{"compound": "MgV₂O₅", "space_group": "Cmcm, orthorhombic", "system": "start: r²SCAN", "method": "G₀W₀@r²SCAN", "band gap by G0W0 from r2SCAN [eV]": 3.51, "least direct gap within one spin by G0W0 from r2SCAN [eV]": 3.53, "splitting of the conduction edge between the spins by G0W0 from r2SCAN [eV]": 0.00, "splitting of the valence edge between the spins by G0W0 from r2SCAN [eV]": 0.00}
{"compound": "α-PbO2-type GeO₂", "method": "r2SCAN meta-GGA", "energy of formation [eV per atom]": -1.78, "observed": "GeO2 (phase not stated): formation enthalpy -554.8 kJ/mol (298 K)"}
{"compound": "Fm-3m BaO(100) on Pbam Bi2Al4O9(001)", "method": "r²SCAN+rVV10", "work of separation [J/m²]": 0.798, "shortest distance across [Å]": 2.27, "interface dipole [eV]": -1.67}
{"compound": "Cs₃Au₂Br", "space_group": "Immm, orthorhombic", "system": "external pressure of 3 GPa", "method": "vdW-DF3-opt2", "remark": "without LO-TO splitting", "top optical phonon [cm⁻¹]": 124}
{"compound": "HfIrGa", "space_group": "P-62m", "method": "r2SCAN meta-GGA", "hydrostatic bulk modulus [GPa]": 175}
{"compound": "PtSe₂", "space_group": "P3̄m1, trigonal", "method": "r²SCAN0", "remark": "it relaxed far from the starting structure", "volume [Å³ per atom]": 23.6, "observed": "volume 20.18 Å³/atom (diffraction)"}
{"compound": "LaAg₃F₁₂", "space_group": "R3̄c, rhombohedral", "method": "r2SCAN meta-GGA", "energy above hull [meV/atom]": 39, "cohesive energy [eV/atom]": 3.40, "density [g/cm³]": 5.31}
{"compound": "NaInPo₂", "space_group": "I4/mcm, tetragonal", "method": "r²SCAN+rVV10", "distance to the next valence band [eV]": 0.01}
{"compound": "Nb3MoIr4", "space_group": "Pmmm", "method": "r2SCAN meta-GGA", "energy of formation [eV per atom]": -0.54}
{"compound": "Hf₂Pd₃In", "space_group": "Cmmm, orthorhombic", "method": "r2SCAN meta-GGA", "unscreened plasma energy of free electrons [eV]": 3.90, "least unscreened plasma energy over polarisations [eV]": 2.60, "lowest plasmon [eV]": 12.49, "plasmonic quality −ε1/ε2 at 633 nm": 0.29, "sunlight absorbed by an opaque piece [%]": 44, "daylight through a 10 nm film [%]": 41}
{"compound": "C12H9BrClN3O3", "space_group": "Cc", "method": "r²SCAN+rVV10", "energy above hull [meV/atom]": 416, "cohesive energy [eV/atom]": 4.90, "density [g/cm³]": 1.92}
{"compound": "Ba2InHfO6", "space_group": "Fm-3m", "method": "r2SCAN meta-GGA", "absorption of a small sphere in water (400 to 700 nm) [μm²/μm³]": 1.2, "absorption of a small sphere in water (700 to 1350 nm) [μm²/μm³]": 22}
{"compound": "K₂Ni(H₂P₂O₇)₂·2H₂O", "space_group": "P1̄, triclinic", "method": "HSE06 hybrid DFT", "calculated band gap [eV]": 6.27}
{"compound": "melt-quenched amorphous Al₂O₃-TiO₂-TeO₂ (23.4 mol% TiO₂ and 20.3 mol% TeO₂, balance Al₂O₃)", "method": "r²SCAN+rVV10", "remark": "a learned potential made the glass", "density [g/cm³]": 3.71}
{"compound": "MgSnBr6", "space_group": "R-3", "system": "+1.5% biaxial strain in the (0001) plane", "method": "DFT (PBEsol)", "remark": "doubtful", "static permittivity": 12.4}
{"compound": "Mg₂Pd₅Cu", "space_group": "Pbam, orthorhombic", "method": "r2SCAN meta-GGA", "shear modulus [GPa]": 38, "Young's modulus [GPa]": 104}
{"compound": "Rb₂TaCl₄F₂", "space_group": "C2/m, monoclinic", "method": "HSE06 hybrid DFT", "calculated least direct gap [eV]": 2.48}
{"compound": "CoMn(PO₄)₂", "space_group": "P1, triclinic", "method": "r²SCAN+U", "electrons per atom (filled shells, O 2p)": 5.1, "band centre from the valence band top (filled shells, O 2p) [eV]": -3.92}
{"compound": "SnGe₃O₈", "space_group": "Immm, orthorhombic", "system": "neutral O vacancy (VO), 8n position, fractional coordinates 0.27, 0.2, 0, O-rich chemical potential", "method": "r2SCAN meta-GGA", "unrelaxed formation energy [eV]": 4.88, "change of net moment [μB]": 0.0}
{"compound": "YScO₃", "space_group": "Ia3̄, cubic", "system": "disordered solid solution", "method": "r2SCAN meta-GGA", "mixing energy [meV/atom]": 31.6, "interaction parameter [eV per shared site]": 0.316, "density [g/cm³]": 4.52, "volume above Vegard's law [%]": 0.1}
{"compound": "HfNbCN", "space_group": "P3m1", "system": "(11-20) surface, 6.2 Å film", "method": "DFT (PBEsol)", "calculated band gap [eV]": 0.00}
{"compound": "ZnMnSi₂O₆", "space_group": "C2/c, monoclinic", "system": "absolute temperature 600 K", "method": "r²SCAN+U", "lattice thermal conductivity (a) [W/(m K)]": 2.2, "lattice thermal conductivity (b) [W/(m K)]": 2.1, "lattice thermal conductivity (c) [W/(m K)]": 4.3}
{"compound": "InGa3O6", "space_group": "P-1", "system": "F on O's site, site 2i at 0.24 0.32 0.4", "method": "HSE06 hybrid DFT", "remark": "further charges may be stable", "transition level above valence band (+1/0) [eV]": 3.73, "transition level below conduction band (+1/0) [eV]": 0.03}
{"compound": "SrAu₄Cd₂ (101) surface", "space_group": "I4/mmm, tetragonal", "system": "terminated by 2 Au over Cd", "method": "r2SCAN meta-GGA", "tensile surface stress averaged over directions [N/m]": 0.8}
{"compound": "BeCdSi₂As₄", "space_group": "I4̄, tetragonal", "method": "r²SCAN shifted to the HSE06 gap", "calculated onset above band gap [eV]": 0.23, "onset of direct absorption at 10 per μm [eV]": 2.52, "direct absorption at 589 nm [per μm]": 1.8, "efficiency of an ideal solar cell 0.5 μm thick by direct absorption [%]": 20.4}
{"compound": "LiMg2Tl", "space_group": "Fm-3m", "system": "electrons", "method": "r²SCAN + SOC", "remark": "The undoped crystal's own electrons and holes change the coefficient by 10 μV/K or more up to 10²¹ per cm³ at 300 K, up to 10²¹ at 600 K and up to 10²¹ at 900 K, and the second set's often at heavier doping and lower temperature too. Those values hang on the overlap, and on giving electrons and holes the same relaxation time. r2SCAN can close a real gap. HSE06 gives these bands no gap", "highest power factor over relaxation time (300 K) [×10¹⁰ W/(m K² s)]": 2.2, "highest power factor over relaxation time (600 K) [×10¹⁰ W/(m K² s)]": 7.5, "highest power factor over relaxation time (900 K) [×10¹⁰ W/(m K² s)]": 15}
{"compound": "Fe₂AsP₃", "space_group": "Pm, monoclinic", "method": "r2SCAN meta-GGA", "elastic constant (C11) [GPa]": 413, "elastic constant (C12) [GPa]": 115, "elastic constant (C13) [GPa]": 79.1, "elastic constant (C22) [GPa]": 307, "elastic constant (C23) [GPa]": 31.8, "elastic constant (C33) [GPa]": 449}
{"compound": "NiAs₂O₆", "space_group": "P3̄1m, trigonal", "system": "absolute temperature 300 K", "method": "r²SCAN+U", "median free path (heat carriers) [nm]": 60, "median speed (heat carriers) [km/s]": 4.0, "median lifetime (heat carriers) [ps]": 13}
{"compound": "Ru₂ZnSi", "space_group": "Cmcm, orthorhombic", "method": "r2SCAN meta-GGA", "volume [Å³ per atom]": 13.4}
{"compound": "chalcopyrite-type CuPN₂", "system": "N vacancy (VN)", "method": "r²SCAN with HSE06 band edges", "unpaired electrons (charge 0)": 1, "unpaired electrons (charge -1)": 0.00}
{"compound": "rhombohedral PbNb₂O₆", "space_group": "R3m, rhombohedral", "method": "Meep, on r²SCAN+rVV10 with the gap of HSE06", "wire-grid extinction ratio at 248 nm [dB]": 21.5, "wire-grid transmittance at 248 nm [%]": 33}
{"compound": "Remeika phase Nd₃Ir₄Sn₁₃", "space_group": "Pm3̄n, cubic", "method": "r2SCAN meta-GGA", "mean Bader basin volume (Nd) [Å³]": 20.6, "mean Bader basin volume (Ir) [Å³]": 23.7, "mean Bader basin volume (Sn) [Å³]": 23.7}